PBEsol+DMFT gives the (110) surface of Co3 Sc2 Zr1 (P4/mmm) (8.8 Å slab) a linear specific heat coefficient γ of 15.828 mJ/(mol K²).

PBEsol+DMFT gives Ti2 V1 Zn1 (P4/mmm) a linear specific heat coefficient γ of 18.588 mJ/(mol K²).

PBEsol+DMFT gives Cu1 Pd2 Sn1 (Fm-3m) a linear specific heat coefficient γ of 3.352 mJ/(mol K²).

PBEsol+DMFT gives Al1 Cu1 Ni1 Zr1 (F-43m) a linear specific heat coefficient γ of 4.500 mJ/(mol K²).

PBEsol+DMFT predicts that Co6 Ir1 Ni5 (Cmmm) has a linear specific heat coefficient γ of 230.4 mJ/(mol K²).

PBEsol+DMFT gives a two-dimensional structure of Hf3 S10 V2 (C2/m) (1 monolayer) a linear specific heat coefficient γ of 48.63 mJ/(mol K²).

PBEsol+DMFT predicts that titanium(III) phosphide (TiP) (P-6m2) has a linear specific heat coefficient γ of 10.498 mJ/(mol K²).

PBEsol+DMFT gives the (001) surface of VW2 (I4/mmm) (4.6 Å film) a linear specific heat coefficient γ of 11.520 mJ/(mol K²).

PBEsol+DMFT predicts that C2 Ti1 Zr1 (Pmmn) has a linear specific heat coefficient γ of 1.336 mJ/(mol K²).

PBEsol+DMFT predicts that Mo2N (P42/mnm) has a linear specific heat coefficient γ of 6.627 mJ/(mol K²).

PBEsol+DMFT gives Al5 Co2 Ta1 (I4/mmm) a linear specific heat coefficient γ of 3.304 mJ/(mol K²).

PBEsol+DMFT predicts that cobalt monoboride (CoB) (Pnma) (under biaxial strain of +1.6% in the (001) plane, other dimensions fixed) has a linear specific heat coefficient γ of 0.894 mJ/(mol K²). As measured, unstrained CoB (Pnma) has a Sommerfeld coefficient of 0.66 mJ/(mol K²).

PBEsol+DMFT gives Mo2 Pb1 Sn3 (Fmm2) a linear specific heat coefficient γ of 9.204 mJ/(mol K²).

PBEsol+DMFT gives O3 Ti1 W1 (C2/m) a linear specific heat coefficient γ of 11.855 mJ/(mol K²).

PBEsol+DMFT predicts that vanadium(II) sulfide (VS) (Pnma) (sheared by +1.5% between the [001] and [100] axes) has a linear specific heat coefficient γ of 6.904 mJ/(mol K²).

PBEsol+DMFT predicts that V2MoSe4Te2 (P3m1) (on the lattice of Ta2MoSe4Te2) has a linear specific heat coefficient γ of 42.345 mJ/(mol K²).

PBEsol+DMFT predicts that Ag1 Au3 O10 Ru2 (Pmm2) has a linear specific heat coefficient γ of 3.49 mJ/(mol K²).

PBEsol+DMFT gives P1 Ru1 Ta1 (Pnma) a linear specific heat coefficient γ of 1.653 mJ/(mol K²).

PBEsol+DMFT predicts that Zr4V4Al3Ga (Amm2) has a linear specific heat coefficient γ of 32.02 mJ/(mol K²).

PBEsol+DMFT predicts that CsVSe2 (C2/c) has a linear specific heat coefficient γ of 61.60 mJ/(mol K²).

PBEsol+DMFT gives Ga1 Ti1 Zn1 Zr1 (F222) a linear specific heat coefficient γ of 8.880 mJ/(mol K²).

PBEsol+DMFT predicts that Cu3 O5 Sr2 (Cmmm) (-0.8% strain applied along the [100] axis) has a linear specific heat coefficient γ of 9.90 mJ/(mol K²).

PBEsol+DMFT predicts that Cu3 O2 S2 Sr1 (Amm2) has a linear specific heat coefficient γ of 3.728 mJ/(mol K²).

PBEsol+DMFT predicts that rutile-type ruthenium oxide (RuO2) (sheared by +3.38% between the [100] and [001] axes) has a linear specific heat coefficient γ of 14.073 mJ/(mol K²). When RuO2 (P42/mnm) is measured, the Sommerfeld coefficient is 5.13 mJ/(mol K²) (from 1.1 to 10 K, from the heat capacity, on a single crystal).